Simulation summary

MgHg2CdSe4 (space group I-42m) by Boltzmann equation in r2SCAN+rVV10 -> proportion of κL due to wave-like phonon tunnelling at room temperature (Boltzmann equation, r2SCAN) 20.05 %, lattice thermal conductivity anisotropy ratio κ_max/κ_min at room temperature (BTE, r2SCAN) 1.90, 300 K lattice thermal conductivity (LTC) in the lowest-κ direction from r2SCAN Boltzmann transport calculations 0.38 W/mK, average frequency-normalised phonon linewidth at room temperature (Boltzmann transport, r2SCAN) 7.01 %, Tr(κL)/3 at room temperature from DFT (r2SCAN) and the Boltzmann transport equation 0.60 W/mK
MgAlBO4 (space group Pnma, No. 62) by Boltzmann equation in r2SCAN -> proportion of κL due to wave-like phonon tunnelling at room temperature (Boltzmann equation, r2SCAN) 2.90 %, lattice thermal conductivity anisotropy ratio κ_max/κ_min at room temperature (BTE, r2SCAN) 1.98, 300 K lattice thermal conductivity (LTC) in the lowest-κ direction from r2SCAN Boltzmann transport calculations 11.84 W/mK, average frequency-normalised phonon linewidth at room temperature (Boltzmann transport, r2SCAN) 0.95 %, directionally averaged lattice contribution to the thermal conductivity at room temperature (DFT, r2SCAN) 19.04 W/mK
VS3 (space group P2_1/m, No. 11) by Boltzmann equation in r2SCAN+rVV10 -> proportion of κL due to wave-like phonon tunnelling at room temperature (Boltzmann equation, r2SCAN) 1.80 %, average frequency-normalised phonon linewidth at room temperature (Boltzmann transport, r2SCAN) 2.03 %
zinc tungstate (space group P2/c, No. 13) by Boltzmann equation in r2SCAN -> proportion of κL due to wave-like phonon tunnelling at room temperature (Boltzmann equation, r2SCAN) 8.38 %, lattice thermal conductivity anisotropy κ_max/κ_min at room temperature (r2SCAN) 2.47, minimum over directions of the r2SCAN lattice thermal conductivity (LTC) at room temperature 2.60 W/mK, mean relative phonon linewidth at room temperature (r2SCAN) 2.5 %, Tr(κL)/3 at room temperature from DFT (r2SCAN) and the Boltzmann transport equation 4.38 W/mK; vs experiment: thermal conductivity 4.76 W/(m K) (along a, 300 K, steady-state longitudinal heat flow)
ordered Cd0.8Zn0.2Te (space group R3m, No. 160) by Boltzmann equation in r2SCAN+rVV10 -> proportion of κL due to wave-like phonon tunnelling at room temperature (Boltzmann equation, r2SCAN) 3.35 %, lattice thermal conductivity anisotropy ratio κ_max/κ_min at room temperature (BTE, r2SCAN) 1.05, 300 K lattice thermal conductivity (LTC) in the lowest-κ direction from r2SCAN Boltzmann transport calculations 3.54 W/mK, average frequency-normalised phonon linewidth at room temperature (Boltzmann transport, r2SCAN) 2.33 %, Tr(κL)/3 at room temperature from DFT (r2SCAN) and the Boltzmann transport equation 3.66 W/mK
sodium yttrium sulfide (space group R-3m, No. 166) by Boltzmann equation in r2SCAN -> proportion of κL due to wave-like phonon tunnelling at room temperature (Boltzmann equation, r2SCAN) 2.00 %, lattice thermal conductivity anisotropy ratio κ_max/κ_min at room temperature (BTE, r2SCAN) 2.45, 300 K lattice thermal conductivity (LTC) in the lowest-κ direction from r2SCAN Boltzmann transport calculations 2.41 W/mK, average frequency-normalised phonon linewidth at room temperature (Boltzmann transport, r2SCAN) 1.60 %, directionally averaged lattice contribution to the thermal conductivity at room temperature (DFT, r2SCAN) 4.74 W/mK
ZnIn2GeAs4 (space group I-42m, No. 121) by Boltzmann equation in r2SCAN+rVV10 -> proportion of κL due to wave-like phonon tunnelling at room temperature (Boltzmann equation, r2SCAN) 0.82 %, lattice thermal conductivity anisotropy ratio κ_max/κ_min at room temperature (BTE, r2SCAN) 1.03, 300 K lattice thermal conductivity (LTC) in the lowest-κ direction from r2SCAN Boltzmann transport calculations 13.09 W/mK, average frequency-normalised phonon linewidth at room temperature (Boltzmann transport, r2SCAN) 1.07 %, Tr(κL)/3 at room temperature from DFT (r2SCAN) and the Boltzmann transport equation 13.35 W/mK, mean phonon thermal conductivity κph at room temperature and 20 nm grain size calculated using r2SCAN with van der Waals corrections 2.62 W/mK
YGe2Si6O (space group R-3m) by Boltzmann equation in r2SCAN -> proportion of κL due to wave-like phonon tunnelling at room temperature (Boltzmann equation, r2SCAN) 2.88 %, mean relative phonon linewidth at room temperature (r2SCAN) 0.6 %, Tr(κL)/3 at room temperature from DFT (r2SCAN) and the Boltzmann transport equation 22.96 W/mK
chalcopyrite silver aluminum sulfide by Boltzmann equation in r2SCAN -> proportion of κL due to wave-like phonon tunnelling at room temperature (Boltzmann equation, r2SCAN) 15.36 %, lattice thermal conductivity anisotropy ratio κ_max/κ_min at room temperature (BTE, r2SCAN) 1.06, 300 K lattice thermal conductivity (LTC) in the lowest-κ direction from r2SCAN Boltzmann transport calculations 1.08 W/mK, average frequency-normalised phonon linewidth at room temperature (Boltzmann transport, r2SCAN) 4.23 %, Tr(κL)/3 at room temperature from DFT (r2SCAN) and the Boltzmann transport equation 1.12 W/mK
Rb2ZnSnTe4 (space group I-42m, No. 121) by Boltzmann equation in r2SCAN+rVV10 -> proportion of κL due to wave-like phonon tunnelling at room temperature (Boltzmann equation, r2SCAN) 5.98 %, lattice thermal conductivity anisotropy ratio κ_max/κ_min at room temperature (BTE, r2SCAN) 2.09, 300 K lattice thermal conductivity (LTC) in the lowest-κ direction from r2SCAN Boltzmann transport calculations 0.97 W/mK, average frequency-normalised phonon linewidth at room temperature (Boltzmann transport, r2SCAN) 2.22 %, Tr(κL)/3 at room temperature from DFT (r2SCAN) and the Boltzmann transport equation 1.32 W/mK
MgZnS2 (space group I-42d) by Boltzmann equation in r2SCAN -> proportion of κL due to wave-like phonon tunnelling at room temperature (Boltzmann equation, r2SCAN) 1.35 %, lattice thermal conductivity anisotropy ratio κ_max/κ_min at room temperature (BTE, r2SCAN) 1.07, 300 K lattice thermal conductivity (LTC) in the lowest-κ direction from r2SCAN Boltzmann transport calculations 14.42 W/mK, average frequency-normalised phonon linewidth at room temperature (Boltzmann transport, r2SCAN) 1.02 %, Tr(κL)/3 at room temperature from DFT (r2SCAN) and the Boltzmann transport equation 14.77 W/mK, average lattice thermal conductivity at room temperature for a grain size of 20 nm (r2SCAN) 3.22 W/mK
CdSbP (space group C2, No. 5) by Boltzmann equation in r2SCAN+rVV10 -> proportion of κL due to wave-like phonon tunnelling at room temperature (Boltzmann equation, r2SCAN) 2.21 %, lattice thermal conductivity anisotropy ratio κ_max/κ_min at room temperature (BTE, r2SCAN) 1.53, 300 K lattice thermal conductivity (LTC) in the lowest-κ direction from r2SCAN Boltzmann transport calculations 2.16 W/mK, average frequency-normalised phonon linewidth at room temperature (Boltzmann transport, r2SCAN) 2.09 %, Tr(κL)/3 at room temperature from DFT (r2SCAN) and the Boltzmann transport equation 2.57 W/mK
Ca2AsI (space group R-3m) by Boltzmann equation in r2SCAN -> proportion of κL due to wave-like phonon tunnelling at room temperature (Boltzmann equation, r2SCAN) 3.35 %, lattice thermal conductivity anisotropy ratio κ_max/κ_min at room temperature (BTE, r2SCAN) 1.97, 300 K lattice thermal conductivity (LTC) in the lowest-κ direction from r2SCAN Boltzmann transport calculations 1.30 W/mK, average frequency-normalised phonon linewidth at room temperature (Boltzmann transport, r2SCAN) 2.14 %, Tr(κL)/3 at room temperature from DFT (r2SCAN) and the Boltzmann transport equation 2.15 W/mK
SrCaGe (space group Pnma, No. 62) by Boltzmann equation in r2SCAN -> proportion of κL due to wave-like phonon tunnelling at room temperature (Boltzmann equation, r2SCAN) 7.62 %, lattice thermal conductivity anisotropy ratio κ_max/κ_min at room temperature (BTE, r2SCAN) 1.11, 300 K lattice thermal conductivity (LTC) in the lowest-κ direction from r2SCAN Boltzmann transport calculations 1.71 W/mK, average frequency-normalised phonon linewidth at room temperature (Boltzmann transport, r2SCAN) 1.54 %, directionally averaged lattice contribution to the thermal conductivity at room temperature (DFT, r2SCAN) 1.8 W/mK
Y2Mn2O7 (space group Fd-3m) by Boltzmann equation in r2SCAN -> proportion of κL due to wave-like phonon tunnelling at room temperature (Boltzmann equation, r2SCAN) 11.86 %, average frequency-normalised phonon linewidth at room temperature (Boltzmann transport, r2SCAN) 2.63 %
MgZn2Se3 (space group Imm2) by Boltzmann equation in r2SCAN+rVV10 -> proportion of κL due to wave-like phonon tunnelling at room temperature (Boltzmann equation, r2SCAN) 0.80 %, lattice thermal conductivity anisotropy ratio κ_max/κ_min at room temperature (BTE, r2SCAN) 1.16, 300 K lattice thermal conductivity (LTC) in the lowest-κ direction from r2SCAN Boltzmann transport calculations 12.81 W/mK, average frequency-normalised phonon linewidth at room temperature (Boltzmann transport, r2SCAN) 0.90 %, average lattice thermal conductivity at room temperature (r2SCAN+rVV10) 13.51 W/mK; vs experiment: MgZn2Se3 (alloy, P63mc): thermal conductivity 2.287 W/(m K) (295 K, photopyroelectric calorimetry)